Simulation summary

According to r2SCAN with HSE06 band edges, Nb_W in LiGaW₂O₈ [P2/c] has a no. of unpaired electrons for defect charge +2 of 1, a no. of unpaired electrons for defect charge +1 of 0.00 and a no. of unpaired electrons for defect charge -1 of 0.00.
According to DFT (r2SCAN), an electron trapped by its own lattice distortion in MgSi₂B₁₂ [Pnma] (remark: no self-trapped carrier was found) has an E_ST of 0.00 eV.
According to DFT (r2SCAN), ZnVTeO₆ [C2/c] has a mean net atomic charge of Zn from Bader analysis of 1.46 e, a mean net atomic charge of V from Bader analysis of 2.20 e, a mean net atomic charge of Te from Bader analysis of 3.41 e and a mean net atomic charge of O from Bader analysis of -1.18 e.
At the DFT (r2SCAN) level, LaYRh₂ [Amm2] shows a hyperbolic bandwidth of 0.00 eV and an avg. Im ε_inter for λ from 800 to 2500 nm of 41.
According to DFT (r2SCAN), Co2NiAl4 [R-3m] has a total magnetic moment per atom of 0.00 μB/atom.
At the DFT (r2SCAN) level, PtRhNiAl3 [P4mm] (+2.4% uniaxial strain along [110]) shows an average volume per atom of 13.2 Å^3/atom.
According to r2SCAN+rVV10, Ag₂TaBr₈ [P2/m] has an ε′(633 nm) of 6.1 and an imaginary relative permittivity (2nk) at 633 nm of 4.1.
At the r2SCAN with spin–orbit coupling level, free holes in BaY₂O₄ [Pnma] shows a thermopower S with 1e+18 carriers/cm³ at 600 K of 772 μV K⁻¹, a thermopower S with 1e+19 carriers/cm³ at 600 K of 574 μV K⁻¹, a thermopower S with 1e+20 carriers/cm³ at 600 K of 376 μV K⁻¹ and a thermopower S with 1e+21 carriers/cm³ at 600 K of 188 μV K⁻¹.
According to r2SCAN+D3(BJ), Na₂ZrF₆ [P3̄1m] (remark: doubtful) has a m_e* of 6.12 mₑ.
According to DFT (r2SCAN), Zr₃PdGa₃ [C2/m] has a Ga–Ga nearest-neighbor distance of 2.45 Å, a distance between the nearest palladium and gallium atoms of 2.45 Å and a distance between the nearest zirconium and gallium atoms of 2.80 Å.
According to DFT (r2SCAN), FeCoGa2 [P4/mmm] has a bulk modulus K of 161 GPa.
At the DFT (r2SCAN) level, Sc3Mg2Pd2 [C2/m] shows a hyperbolic bandwidth of 0.00 eV and an avg. Im ε_inter for λ from 800 to 2500 nm of 39.
At the HSE06 with spin–orbit coupling level, CaB₆ [Pm3̄m] shows an intrinsic conductivity normalised by the relaxation time τ at 300 K of 0.0026 ×10¹⁸ per Ω m s, an intrinsic conductivity normalised by the relaxation time τ at 600 K of 0.25 ×10¹⁸ per Ω m s and an intrinsic conductivity normalised by the relaxation time τ at 900 K of 1.5 ×10¹⁸ per Ω m s.
At the r2SCAN with spin–orbit coupling level, holes in SrO3 [Aea2] shows a maximum S²σ/τ at 300 K of 5.8 ×10¹⁰ W/(m K² s), a maximum S²σ/τ at 600 K of 15 ×10¹⁰ W/(m K² s) and a maximum S²σ/τ at 900 K of 23 ×10¹⁰ W/(m K² s).
At the DFT (r2SCAN) level, Ti₅Ge₃N [P6₃/mcm] shows a magnitude of C_Q(N) of 0.647 MHz and a highest NQR transition frequency for N of 0.485 MHz.
According to r2SCAN with HSE06 band edges, N vacancy in β-TaON [P21/c] (in the growth that favours it most) (remark: further charges may be stable) has an E_f(q = +3, E_F = E_VBM) of -4.74 eV, an E_f(q = +2, E_F = E_VBM) of -2.94 eV and an E_f(q = +1, E_F = E_VBM) of -1.24 eV.
According to r2SCAN with HSE06 band edges, V_Hg in Hg₂ZnS₃ [Cmc2₁] (remark: further charges may be stable) has an ε(4+/2+) − E_v of 0.28 eV, an E_c − ε(4+/2+) of 0.98 eV, an ε(2+/2−) − E_v of 0.58 eV and an E_c − ε(2+/2−) of 0.68 eV.
At the DFT (r2SCAN) level, Sc8CTe3S3 [R-3m] (remark: metallic, and in good metals electrons carry most of the heat) shows a ratio of bulk to shear moduli (K/G) of 1.47, a longitudinal elastic wave velocity (v_l) of 5.68 km/s, a v_t of 3.39 km/s, a mean acoustic wave velocity of 3.75 km/s, a T_Debye of 400 K and a glass limit of κ_lat of 0.89 W m⁻¹ K⁻¹.
At the r2SCAN+rVV10 level, Ba2TeSe2 [I4/mmm] shows a calculated spin-orbit-corrected direct band-gap energy of 1.72 eV.
According to DFT (r2SCAN), Ti₄Nb₂C₃Sb₃ [C2/c] has a mean net atomic charge of Ti from Bader analysis of 1.50 e, a mean net atomic charge of Nb from Bader analysis of 1.33 e, a mean net atomic charge of C from Bader analysis of -2.00 e and a mean net atomic charge of Sb from Bader analysis of -0.89 e.
According to hybrid DFT (HSE06), MgIn₂Se₄ [I4̄] has a calculated minimum direct band gap of 2.33 eV, a mass density of 4.66 g cm⁻³ and a decomposition energy (negative if stable) of -15 meV atom⁻¹.
According to r2SCAN with spin–orbit coupling, Hf₂FeCoRh₂Al₂ [P4̄m2] has an orbital moment of Co for c-axis magnetisation of 0.046 μB and an orbital moment of Co for a-axis magnetisation of 0.047 μB.
According to DFT (r2SCAN), Tl₂Rh₂SnS₆ [P3̄1m] has an energy above the convex hull of 0.0 meV atom⁻¹, an E_coh per atom of 3.87 eV atom⁻¹, a mass density of 5.97 g cm⁻³ and a formation energy with SOC of -0.570 eV atom⁻¹.
At the DFT (r2SCAN) level, Fe₃Ni [P4/mmm] shows a hyperbolic bandwidth of 0.00 eV and an avg. Im ε_inter for λ from 800 to 2500 nm of 33.
According to DFT (r2SCAN), Sc4CoRh2Zn [R-3m] has a ⟨V_Bader⟩(Sc) of 10.7 Å3, a ⟨V_Bader⟩(Co) of 19.5 Å3, a ⟨V_Bader⟩(Rh) of 26.1 Å3 and a ⟨V_Bader⟩(Zn) of 19.7 Å3.
According to DFT (r2SCAN), SrRh₆Sn₆ [Immm] has a ⟨V_Bader⟩(Sr) of 16.8 Å3, a ⟨V_Bader⟩(Rh) of 18.3 Å3 and a ⟨V_Bader⟩(Sn) of 19.3 Å3.
At the DFT (r2SCAN) level, Au4Cu3In [I4/mmm] (+0.8% uniaxial strain along [100]) shows a density of states within about 0.2 eV of the Fermi energy of 0.319 states/eV per atom and a uniaxial stress σ (positive in tension) of -0.204 GPa.
At the DFT (r2SCAN) level, Ni₂InO₄ [Fd3̄m] shows a difference in %R between polarizations (λ = 633 nm) of 0 points, a mean interband contribution to Im ε between 800 and 2500 nm of 4.3, a volume-normalized absorption cross-section of a small spherical particle in water, averaged over λ = 700–1350 nm of 13.6 μm² per μm³ and a volume-normalized absorption cross-section of a small spherical particle in water, averaged over λ = 400–700 nm of 9.4 μm² per μm³.
According to r2SCAN0, Ba₃Cr₂O₈ [R3̄m] has a unit cell dimension a of 5.725 Å and a lattice constant c of 21.261 Å. When it is measured, a = 5.73, c = 21.368 Å (hexagonal (rhombohedral) high-temperature phase, 200 K, hexagonal setting, neutron powder diffraction).
At the vdW-DF2 level, MgHfRhGa [F-43m] shows an average volume per atom of 18.2 Å^3/atom.
According to r2SCAN+rVV10, NaNO₃(0001) [R3̄c] on an OsSb₂(110) [Pnnm] substrate has an ideal work of separation of 0.27 J m-2, a closest atomic contact across the interface of 2.55 Å and an interface dipole of 0.01 eV.
At the r2SCAN+rVV10 level, a GdTe₂(1 0 0) slab [P4/nmm] (terminated by GdTe₂ over GdTe₂) shows a specific surface energy of 0.65 J m-2.